DFT results

Ag15InAl16Te8S24 in P1 by r2SCANh → calculated bandgap energy 1.9 eV
Pd3Pb2Sb in P6_3/mmc by PBEsol → average volume per atom 21 Å³ per atom
C12H12Cu2N2O10 in P-1 by r2SCAN+rVV10 → net magnetic moment μ 0.0 μ_B/atom
ordered Cd0.25Zn0.75Se in R3m, (11-20) plane strained biaxially by -2.4% by HSE06 → calculated bandgap energy 1.9 eV; vs experiment: Cd0.25Zn0.75Se (alloy, F-43m): band gap 2.46 eV (film, 15 K, photoluminescence)
Mn2CoGe in Imm2, dilute solid solution of barium by r2SCAN (remark: it replaces Mn) → ΔH_sol at saturation 6.11 eV, change in volume on solute incorporation 28.9 Å³ per solute atom
Fm-3m LaN(100) on R-3m Bi2Te2Se(0001) by r2SCAN+rVV10 → W_sep 0.57 J m-2, minimum distance across the interface d_min 3.15 Å
beta-Sr2SiO4 in P21/c by r2SCAN → net magnetic moment μ 0.0 μ_B/atom
HfTaNb2S8, Se substituting for S (next to 2 Nb and 1 Ta) in a sheet, 1 in 24 by rMS-RPBEl (remark: doubtful: it includes the strain energy of another functional's geometry) → substitution energy 0.3 eV
NaLi2Ni(CO3)(PO4) in P2_1 by r2SCAN+U → hull distance 34 meV atom⁻¹, volumetric mass density 3.09 g/cm^3
Zn2Ge2AsP3 in C2, holes by HSE06+SOC → (PF/τ)_max (300 K) 12 ×10¹⁰ W/(m K² s), (PF/τ)_max (600 K) 39 ×10¹⁰ W/(m K² s), (PF/τ)_max (900 K) 72 ×10¹⁰ W/(m K² s)
MnPd in P4/mmm by r2SCAN (remark: not the ground state; doubtful: it relaxed to a cell whose proportions differ from the given one's by over 8%) → net magnetic moment μ 2.3 μ_B/atom
CuGa2AsSe2 in I-4m2, selenium on the arsenic site, optimal growth conditions for forming the defect by r2SCAN with HSE06 band edges → ΔHf (EF = E_VBM + Eg/2) 0.37 eV
ZrPtSSe3 in Pm by LAK → hole effective mass mh* harmonically averaged over directions 0.627 m₀
cubic germanium monotelluride(111) surface, outermost layer a half layer of Ge, subsurface Te, from the bulk band edges by HSE06 → valence band maximum below the vacuum level 4.5 eV
vanadyl hydroxide (VO(OH)2) in C2/c by r2SCAN+U+rVV10 → onset of opposite-spin states below the top of the valence band 1.69 eV, CBM offset between the two spin channels 0.81 eV
α-zirconium oxyphosphate by r2SCAN → RMS atomic displacement (Zr, a axis, 298 K) 0.065 Å, rms displacement of Zr along the b axis at 298 K 0.065 Å, 298 K rms displacement ⟨u_c²⟩^(1/2) of zirconium atoms 0.070 Å, RMS atomic displacement (P, a axis, 298 K) 0.072 Å, rms displacement of P along the b axis at 298 K 0.064 Å, 298 K rms displacement ⟨u_c²⟩^(1/2) of phosphorus atoms 0.069 Å
Zr6AlC4 in Cmcm by r2SCAN → unscreened intraband plasma energy 2.98 eV, minimum unscreened plasma energy over polarizations 1.94 eV, lowest plasmon frequency 19.12 eV, solar absorptance αs (opaque) 52 %, visible light transmission (VLT) through a 10 nm film 28 %, spectral width of the hyperbolic regime 0.00 eV
AgMg2InS4 in I-42m, electrons as charge carriers by HSE06+SOC → absolute Seebeck coefficient S(T = 900 K) at doping level N = 1e+18 cm⁻³ -457 μV/K, absolute Seebeck coefficient S(T = 900 K) at doping level N = 1e+19 cm⁻³ -263 μV/K, absolute Seebeck coefficient S(T = 900 K) at doping level N = 1e+20 cm⁻³ -102 μV/K
CaPd2Sn in R-3m, uniaxial ε_[1-100] = +4.5%, ε⊥ = 0 by PBEsol → min. optical phonon freq. at Γ (imag. as negative) 71.59 cm^-1
Y2NiPt in Pmn2_1 by r2SCAN → imaginary part of the interband dielectric function at 3 eV 10, imaginary part of the interband dielectric function at 5 eV 6.8
C16H11F3O in P-1 by r2SCAN+rVV10 → hull distance 254 meV atom⁻¹, E_coh per atom 5.23 eV per atom, volumetric mass density 1.54 g/cm^3
monoclinic HfO2 in P21/c, Au on Hf's site by r2SCAN with HSE06 band edges → zero-phonon line energy E_ZPL for capture of a hole by the defect with charge -2 3.26 eV, lattice relaxation energy for hole capture by the -2 charge state 1.07 eV, average phonon energy for hole capture in charge state -2 61 meV, lower bound on the Huang–Rhys factor S for hole capture in charge state -2 17.6, classical barrier ΔEb for non-radiative hole capture in the -2 charge state 1.11 eV, peak photon energy emitted if hole capture by the -2 charge state is radiative 2.18 eV
germanium (Ge) in R-3m by r2SCAN+rVV10 → formation energy per atom 0.0 eV per atom
Ti3W3B4 in Amm2 by r2SCAN → formation energy per atom -0.7 eV per atom
SrYAgSe2S in Cmcm by r2SCAN+SOC → Sa (undoped, 900 K) -375 μV/K, Seebeck coefficient Sb of the undoped material at 900 K -51 μV/K
RuOsTe4 in P2/m, 189Os Mössbauer spectrum by r2SCAN → Os Mössbauer isomer shift with respect to the ¹⁸⁹Ir source 0.94 mm/s
Hf2Zn2C in R-3m by r2SCAN → Vzz(Hf) 10.6 ×10²¹ V/m², asymmetry parameter η of the Hf EFG tensor 0.00, modulus of the hafnium nuclear quadrupole coupling e²Qq/h 862 MHz, position of the highest-frequency peak in the hafnium NQR spectrum 185 MHz, Vzz(Zn) -4.97 ×10²¹ V/m², asymmetry parameter η of the Zn EFG tensor 0.00
Ge3SeTe2 in P3m1 by PBEsol → calculated Eg^dir 0.468 eV
CaWN3 in C2/m by r2SCAN → 46 component of the elastic stiffness tensor in Voigt notation 12.3 GPa
Ti4MoBi2 in I4/mcm by r2SCAN → 11 component of the elastic stiffness tensor in Voigt notation 138 GPa, 12 component of the elastic stiffness tensor in Voigt notation 43.4 GPa, 13 component of the elastic stiffness tensor in Voigt notation 52.7 GPa, 33 component of the elastic stiffness tensor in Voigt notation 140 GPa, 44 component of the elastic stiffness tensor in Voigt notation 33.6 GPa, 66 component of the elastic stiffness tensor in Voigt notation 52.3 GPa
BaAu2SiSe4 in I222, evaluated at temperature T = 300 K by r2SCAN+rVV10 → 100 × F_cubic/F_harmonic at classical thermal displacements 21, 100 × τ_4ph⁻¹/τ_total⁻¹ for heat-carrying modes 13, coherence contribution to lattice thermal conductivity in percent 7
ZnAg in P4/nmm by PBEsol → ρλ product along [001] 8.735 10⁻¹⁶ Ω m²